Experimental results

Task: give the experimental result for SrFeO3 (cubic perovskite, Pm-3m, 5 atoms per cell, powder, synchrotron XRD).
Answer: cell volume 57.87 Å³

Task: give the experimental result for MgSe (NaCl type, Fm-3m, Z = 4).
Answer: cell volume 162 Å³

Q: What cell volume has been measured for YBiPt (F-43m, 12 atoms per cell, single crystal)?
A: 294.2 Å³.

Task: give the experimental result for CuDy3SnSe7 (hexagonal, P63, Z = 2).
Answer: cell volume 567.7 Å³

Q: What cell volume has been measured for NaNdP4O12 (P21/c, 72 atoms per cell, diffraction)?
A: 934.5 Å³.

Task: give the experimental result for GdSi (Pnma, 8 atoms per cell, diffraction).
Answer: cell volume 177 Å³

Task: give the experimental result for Cu2SiHgS4 (Pmn21, 16 atoms per cell, cell quoted from ICSD entry 627928).
Answer: cell volume 308.6 Å³

Task: give the experimental result for AlPO4 (Ccc2, 144 atoms per cell, diffraction).
Answer: cell volume 2775 Å³

Task: give the experimental result for V3Co2H5C5N2O12 (Pna21, Z = 4, 295 K, diffraction).
Answer: cell volume 1345 Å³

Q: What cell volume has been measured for CN3SO2F3 (P21/c, 40 atoms per cell, 150 K, diffraction)?
A: 580 Å³.

Task: give the experimental result for Fe3Sn (P63/mmc, 8 atoms per cell, powder, X-ray diffraction).
Answer: cell volume 112.5 Å³

Q: What cell volume has been measured for Zr6Ni7Al16 (G phase, Mg6Cu16Si7 type, Fm-3m, 116 atoms per cell, nominal composition)?
A: 1763 Å³.

Q: What cell volume has been measured for Y5(SiSb)2 (Cmce, 36 atoms per cell)?
A: 919.6 Å³.

Task: give the experimental result for Mo5SiB2 (Cr5B3 type (D8l), I4/mcm, 32 atoms per cell).
Answer: cell volume 398.4 Å³

Task: give the experimental result for C9H7CrO3 (P-1, 40 atoms per cell, 300 K, diffraction).
Answer: cell volume 442.4 Å³

Q: What cell volume has been measured for FeS (troilite, hexagonal 2C, P-62c, 24 atoms per cell)?
A: 362.1 Å³.